crystal & space group & functional & result & expt. \\
\hline
ZrSe2S & P21/m & r2SCAN+rVV10 & barrier height for layer gliding 2.51 meV/Å²; sliding energy barrier (higher value if there are two interlayer gaps) 2.51 meV/Å² & - \\
CsMnSb & P4/nmm, #129 & a test of r2SCAN+rVV10's magnetic order (no splitting calculated) & mean AM spin splitting at the HSE06 level 0.000 eV & - \\
Nowotny–Juza lithium zinc phosphide & - & r²SCAN & atomic volume 15 A^3/atom & volume = 16.08 Å³/atom (diffraction) \\
cubic strontium chloride & - & the Bethe-Salpeter equation (on r2SCAN's bands) & BSE binding energy of the lowest singlet exciton 0.911 eV; splitting between the lowest singlet and the lowest bright exciton 510 meV; total oscillator strength of the lowest bright exciton 13.75 per nm³; ΔE$_{ST}$ 117.8 meV & - \\